{"formula": "orthorhombic Ca2Ge(100) on hexagonal WSe2(0001)", "xc": "r2SCAN+rVV10", "W_sep [J/m^2]": 0.58, "shortest distance across the interface [Å]": 2.93, "interface dipole potential [eV]": -1.48}
{"formula": "Sc2RhAu", "sg": "P4/mmm", "xc": "MACE-MPA-0 (machine-learned potential)", "bulk modulus [GPa]": 101}
{"formula": "C16H20MnN6O8", "sg": "P-1", "xc": "r2SCAN+rVV10 shifted to the HSE06 gap", "refractive index at 589 nm in a direction 32° from the a axis": 1.53, "n (λ = 589 nm, E at 52° to b)": 1.93, "RI at 589 nm (44° from the c axis)": 1.99}
{"formula": "Mo3 N4 Ti1", "sg": "P-3m1, trigonal", "xc": "r2SCAN", "calculated E_gap [eV]": 0.00}
{"formula": "Ga1 O1", "sg": "Imm2, orthorhombic", "case": "+0.5% uniaxial strain along [010]", "xc": "PBEsol", "calculated minimum vertical band gap [eV]": 1.456}
{"formula": "IrCu3Al6", "sg": "P3m1", "xc": "r2SCAN", "heat of formation [eV/atom]": -0.45}
{"formula": "B1 Rb1 Se3", "sg": "P21/c, monoclinic", "case": "vacancy on the boron sublattice", "xc": "r2SCAN+rVV10 with HSE06 band edges", "remark": "further charges may be stable", "zero-phonon line for electron capture in charge state 0 [eV]": 1.54, "relaxation energy for electron capture in charge state 0 [eV]": 0.58, "average vibrational quantum for electron capture by a centre of charge 0 [meV]": 24, "lower-bound Huang-Rhys factor for capture of an electron by the defect with charge 0": 24.6, "classical barrier for nonradiative electron capture in the 0 charge state [eV]": 0.40, "free-to-bound emission peak (radiative electron capture, initial q = 0) [eV]": 0.96}
{"formula": "Cl6 K2 Pb1", "sg": "P-3m1, trigonal", "xc": "HSE06", "calculated minimum vertical band gap [eV]": 2.643}
{"formula": "amorphous Hf71Ti14Al9Zr6 oxide", "xc": "r2SCAN+rVV10", "remark": "a learned potential made the glass", "specific mass [g cm⁻³]": 8.08}
{"formula": "RePO5", "sg": "C2/c", "xc": "HSE06", "calculated Eg (direct) [eV]": 1.14}
{"formula": "Al2 As1 In2 N3", "sg": "Pm, monoclinic", "case": "-1% biaxial strain in the (001) plane", "xc": "BLYP", "average volume per atom [Å3/atom]": 16.6}
{"formula": "Rh3 W1", "sg": "P63/mmc, hexagonal", "xc": "r2SCAN", "remark": "without LO-TO splitting", "maximum zone-center phonon frequency (no LO-TO splitting) [1/cm]": 250}
{"formula": "Pb1 Rh5", "sg": "R32, rhombohedral", "xc": "MACE-MPA-0 (machine-learned potential)", "bulk modulus [GPa]": 197}
{"formula": "NbAs", "sg": "I41md", "observed": "volume = 17.39 Å³/atom (diffraction)", "xc": "LAK", "average volume per atom [Å3/atom]": 18.3}
{"formula": "Co1 La8 Rh2 Ru1", "sg": "P2/m, monoclinic", "xc": "r2SCAN", "mean net atomic charge of La from Bader analysis [e]": 0.97, "mean net atomic charge of Co from Bader analysis [e]": -1.77, "mean net atomic charge of Ru from Bader analysis [e]": -2.06, "mean net atomic charge of Rh from Bader analysis [e]": -1.98}
{"formula": "Ba2 Np2 O7", "sg": "Imma, orthorhombic", "xc": "r2SCAN+U", "saturation magnetisation μ_0M_s [T]": 0.25}